Computed values

Compound	Symmetry	System	Functional	Remark	Calculated band gap E_g [eV]	measured
trigonal NdYCu₂O₄	P3̄m1	-	DFT-HSE06	4f levels left out	3.84	-
monoclinic Pd₂Pt₂Ni₇	C2/m	-	v2-sregTM	-	0.00	-
cubic HgTe	F4̄3m	+3% axial strain along [111] at fixed cross-section	DFT-HSE06	-	0.00	unstrained HgTe (F-43m): band gap = 0 eV (a semimetal, at an unstated temperature)
orthorhombic Ag₅SbS₄	Cmc2₁	geometry: r2SCAN	DFT-HSE06	-	1.56	band gap = 1.6 eV (stephanite)
triclinic Ag₄PbMg₁₃In₂Te₂₀	P1	-	r²SCAN+rVV10	-	0.49	-
orthorhombic Sc₂SiSe	Cmcm	-	DFT-HSE06	-	0.00	-
cubic Cs₆CdPb₈	Pa3̄	-	DFT-HSE06	-	1.37	-
Fe6SiC2F6	P-31m	on the lattice of Ti6SiC2F6	PBEsol+DMFT	-	0.00	-
monoclinic K₃YF₆	P2₁/c	-	r²SCANh	-	8.43	-
tetragonal AgAlSe₂	P4̄m2	(001)-plane biaxial strain: -1.5%	DFT-r2SCAN	-	1.37	unstrained AgAlSe2 (I-42d): band gap = 2.55 eV
orthorhombic Ga₂PN	Amm2	-	DFT (LDA)	-	0.00	-
CdIn2S4	R-3m	-	vdW-DF-C09	-	0.57	CdIn2S4 (Fd-3m): band gap = 2.35 eV (single crystal, room-temperature optical absorption)
orthorhombic VTaS₄	Pnc2	-	DFT-HSE06	-	0.00	-
orthorhombic Ga₂BN₂P	Imm2	-	HSE12s	-	2.16	-
CsScTeSe	P63mc	-	DFT-HSE06	-	1.62	-
tetragonal Hf₃Pt₄Sb₄	I4̄2m	-	DFT-HSE06	-	1.28	-
monoclinic CdSbSe₂Cl	C2/m	-	DFT-HSE06	-	1.85	-
monoclinic Pt₃S₂Se₄	Cm	-	HSE06+D3(BJ)	-	0.35	-
orthorhombic CrCo₂	Cmcm	-	DFT-r2SCAN	-	0.00	-
Ba6As2O	P21/c	-	r²SCAN+rVV10	-	0.00	-
UO2F2	R-3m	-	HSE06+D3	-	5.11	-
beta-Ti₃Au	Pm3̄n	-	DFT-HSE06	-	0.00	band gap = 0 eV (A15, a metal, no gap)
tetragonal PdNi₂Al	P4/mmm	-0.5% axial strain in the [001] direction	DFT (LDA)	-	0.00	-
orthorhombic IrSe₂	Pnma	geometry: r2SCAN	r²SCAN with spin-orbit coupling	-	0.23	optical gap = 1.0 eV (orthorhombic, polycrystal, p-type, approximate value)
hexagonal Pt₃Al₂	P6₃/mmc	(0001) facet, 19.4-Å-thick slab	HSE12	-	0.00	-
orthorhombic LuNpPO	Pmc2₁	-	DFT-HSE06	-	0.00	-
rhombohedral Tl₃Tm₃NpS₈	R3̄m	-	DFT-HSE06	4f levels left out	1.81	-
tetragonal ScFe₄Si₂	P4₂/mnm	(001) facet, 9.3-Å-thick slab	HISS	-	0.00	-
rhombohedral Ca₃Ta₄O₁₂F₂	R3̄m	-	DFT-r2SCAN	-	4.01	-
trigonal Ag₃AlGa₂S₆	P31c	+0.8% axial strain in the [112̄0] direction	SG4	-	1.06	-
TiMo2	P-3m1	(10-10) surface, 7.6 Å film	DFT (LDA)	-	0.00	-
Sr2Au5Sb3	Ibam	-	r²SCAN+rVV10	-	0.00	-